Ba2SrIn2O6 in I4/mmm, No. 139 by r2SCAN+rVV10 → maximum n⁷p²/(ρv) for Brillouin scattering 103 10⁻⁹ m² s/kg, pressure coefficient of the mean refractive index -0.73 10⁻³ per GPa, maximum stress-optic coefficient 2.38 per TPa, maximum M2 (longitudinal acoustic mode) 1.99 10⁻¹⁵ s³/kg
V4InGeC2 in P-6m2, No. 187 by r2SCAN → ρ_calc 6.91 g/cc, E_compound − E_competing phases 18 meV/atom, crystal binding energy relative to isolated atoms 5.51 eV/atom, electronic density of states at the Fermi level N(EF) 0.52 per eV per atom
Cr5Pt4Ge in P4/m, No. 83 by PBE → average volume per atom 14.3 Å3/atom
niobium pentabromide in P-1, No. 2 by r2SCAN+D4 → total magnetic moment per atom 0.00 μ_B/atom
CaAu2Al2 in P4/nmm by r2SCAN → shear modulus of elasticity 29 GPa, elastic modulus (E) 78 GPa
PbSnSSe(11-20) surface in R3m, No. 160, thickness t = 12.8 Å by LDA → calculated minimum vertical band gap 0.894 eV
LaMg2Si2 in I4/mmm by r2SCAN → ρ_calc 3.73 g/cc, E_compound − E_competing phases 21 meV/atom, electronic density of states at the Fermi level N(EF) 0.43 per eV per atom
CsBi2ClF6 in Amm2, No. 38 by r2SCAN+rVV10 → ρ_calc 6.40 g/cc, crystal binding energy relative to isolated atoms 3.81 eV/atom
Co2O3 in P-1 by r2SCAN+U → formation energy per atom -1.09 eV/atom
Li3TlSe in I4/mmm by PBE → total magnetic moment per atom 0.00 μ_B/atom
ordered KI0.25Br0.75 in Pm-3m, No. 221 by PBEsol → ρ_calc 2.896 g/cc, nearest-neighbor distance averaged over all atoms 3.347 Å, lattice constant a 6.693 Å, average distance between I and its 6 nearest neighbours 3.347 Å, average distance between Br and its 6 nearest neighbours 3.347 Å
Pb3CdS4 in R-3m, No. 166 by PBEsol → calculated energy band gap 0.62 eV
MnFeO2 in Pnma, No. 62 by r2SCAN+U → highest magnetic moment on any atom 4.08 μB, saturation magnetisation μ_0M_s 0.00 T, ferromagnetic stabilization energy relative to the lowest competing magnetic order -71 meV per magnetic atom
NiAs-type niobium monosulfide in P63/mmc, No. 194 by PBE → formation energy per atom -0.96 eV/atom
SnZnTe2 in P-6m2 by r2SCAN+rVV10+SOC → calculated minimum vertical band gap 1.040 eV
YIrH3 in P-3m1, No. 164, element: H by PET-OMat, harmonic (on a structure that the potential relaxed and DFT didn't) → lowest Γ-point optical phonon frequency from a machine-learned potential (negative if imaginary) 85 cm^-1, MLIP highest zone-center phonon frequency without the non-analytical correction 1829 cm^-1, lowest phonon frequency at cell-doubling wavevectors from a machine-learning potential (negative if imaginary) 53 cm^-1, most negative phonon frequency (MLIP, 0 if no imaginary modes) 0 cm^-1, phonon ω_max (MLIP) 1829 cm^-1, average phonon frequency from a machine-learning interatomic potential 691 cm^-1
PbBiPo in P4/nmm, No. 129, wavelength: 250, thickness: 10 by r2SCAN → CIE 1976 colour parameter b* -2, C* value in CIELAB colour space 3, solar absorptance αs (flat surface) 24 %, light transmittance τv of a layer of thickness 10 nm under daylight illumination 18 %, hyperbolic bandwidth 0.00 eV, difference in %R between polarizations (λ = 250 nm) 20 points
Be3HgS4 in P-43m, No. 215 by PBEsol → K0 86 GPa
Li3YBi2 in P-3m1, No. 164 by r2SCAN+rVV10 → calculated energy band gap 0.00 eV
AuCu3-type ScGa3, (111) in-plane biaxial strain of -1.5% by r2SCAN (remark: without LO-TO splitting) → maximum zone-center phonon frequency (no LO-TO splitting) 271 cm^-1
Ti7Ni16Si6 in Fm-3m, No. 225, compare: mixture by RPBE against the same mixture → energy above the competing-phase mixture (RPBE) 41 meV/atom
RbAlCl4 in Pnma, No. 62 by G0W0 from r2SCAN → calculated minimum direct gap minus fundamental gap from G0W0, excluding exciton binding 0.00 eV
K4ZnP2 in R-3m, No. 166 by HSEsol → average volume per atom 33.4 Å3/atom [experiment: volume 34.53 Å³/atom (diffraction)]
Y3Th in Pm-3m by r2SCAN → average volume per atom 32.8 Å3/atom
MoI4F2 in I4/mmm by rev-vdW-DF2 → ρ_calc 4.77 g/cc, E_compound − E_competing phases 97 meV/atom, electronic density of states at the Fermi level N(EF) 0.46 per eV per atom
NiCl in Fm-3m, No. 225 by SevenNet-0 (machine-learned potential) → average volume per atom 15.2 Å3/atom
ThCTe in C2/m by vdW-DF3-opt2 → ρ_calc 7.88 g/cc, E_compound − E_competing phases 212 meV/atom, electronic density of states at the Fermi level N(EF) 0.46 per eV per atom
LiPd3H4 in Pm-3m, No. 221 by PET-OMAD, quasi-harmonic to first order, on a structure that the potential relaxed and DFT didn't → linear thermal expansion coefficient αc at 300 K calculated with a machine learning interatomic potential 13.8 ppm/°C
HgZnS2 in R3m by PBEsol (remark: without LO-TO splitting) → maximum zone-center phonon frequency (no LO-TO splitting) 324 cm^-1
K4CdSb2 in R-3m, No. 166 by PET-MAD-S 1.6 (machine-learned potential) → average volume per atom 44.9 Å3/atom
Cr2CCl2 in R-3m, No. 166 by r2SCAN+rVV10 → total magnetic moment per atom 0.00 μ_B/atom
TiN (10 nm) with Al + S at the Σ5(210) GBs by PBE → solution energy of copper 0.955 eV, migration barrier of copper 0.895 eV, grain-boundary energy γGB -0.677 J/m^2